First-principles data

Compound; Space group; System; Method; Remark; top zone-centre optical mode [cm^-1]; experiment
monoclinic NaInSTe; #9; -; DFT (r2SCAN); without LO-TO splitting; 314; -
orthorhombic Be4Te3Se; #38; +3% (010) biaxial strain; HISS; without LO-TO splitting; 518; -
triclinic C11H12FIN4O3; #1; -; rVV10; "doubtful: the cell isn't fully relaxed; without LO-TO splitting"; 3548; -
monoclinic Cu4ZrSnTe6; #8; -; MACE-MPA-0 (machine-learned potential); without LO-TO splitting; 202; -
trigonal SnSi5Ge6; #156; -; GFN1-xTB (tight binding); without LO-TO splitting; 447; -
CaLa3Co2O8; Cm; -; r2SCAN+U; without LO-TO splitting; 665; -
tetragonal Na2BaSrAs2; #115; -; DFT (r2SCAN); without LO-TO splitting; 178; -
cubic PdTaF6; #225; -; SOGGA; without LO-TO splitting; 675; -
HgCd4S5; R3m; -; r2SCAN+rVV10; without LO-TO splitting; 299; -
cubic Mn8N; #225; -; DFT (PBEsol); "doubtful; without LO-TO splitting"; 649; -
orthorhombic Au7Cu; #69; -; PET-OMat-S (machine-learned potential); without LO-TO splitting; 144; -
MgZr3As; Pm-3m; -; vdW-DF-cx; without LO-TO splitting; 396; -
In2Al3As5; Imm2; -; r2SCANh; without LO-TO splitting; 361; -
rhombohedral ScVO3; #148; -; CHGNet 0.3.0 (machine-learned potential); without LO-TO splitting; 542; -
monoclinic Hf2SnSSe5; #8; +3% [010] uniaxial strain; r2SCAN+D3(BJ); without LO-TO splitting; 287; -
monoclinic Hf2ZrSSe5; #8; +2% (001) biaxial strain; HSE06+D3; without LO-TO splitting; 287; -
trigonal FeTi3S6; #163; -; DFT (r2SCAN); without LO-TO splitting; 375; -
tetragonal TaPt2; #139; -; DFT (PBEsol); without LO-TO splitting; 178; -
cubic Sr2UZnO6; #225; -; DFT (PBEsol); without LO-TO splitting; 785; -
monoclinic BaTi6O12; #12; -; r2SCAN+U; "has imaginary modes; without LO-TO splitting"; 802; -
tetragonal AgCd2AlO4; #121; -; DFT (r2SCAN); without LO-TO splitting; 711; -
monoclinic B2Al2NP3; #5; -; DFT (PBEsol); without LO-TO splitting; 826; -
tetragonal Na3PS4; P-421c; -; r2SCAN+D4; without LO-TO splitting; 562; highest zone-centre phonon 570 cm⁻¹ (powder, 100 K, Raman)
rhombohedral CaSn(H2PO2)6; #148; -; r2SCAN+rVV10; without LO-TO splitting; 2491; -
monoclinic Sr7Mn4O15; #14; -; r2SCAN+U; without LO-TO splitting; 816; -
Rb3CuO2; P21/c; -; DFT (r2SCAN); without LO-TO splitting; 632; -
monoclinic Y2ZnMnO6; #14; -; r2SCAN+U; without LO-TO splitting; 661; -
orthorhombic Ca3SiO; #74; -1.2% [010] uniaxial strain; DFT (PBEsol); without LO-TO splitting; 409; -
tetragonal TlLiHgTe2; #119; -; DFT (PBEsol); without LO-TO splitting; 272; -
Nd2RhSi3; P6/mmm; -; DFT (r2SCAN); without LO-TO splitting; 425; -
MoCrPt6; P4/mmm; -; SevenNet-l3i5 (machine-learned potential); without LO-TO splitting; 208; -
tetragonal TlInSeCl6; #82; -; DFT (r2SCAN); without LO-TO splitting; 290; -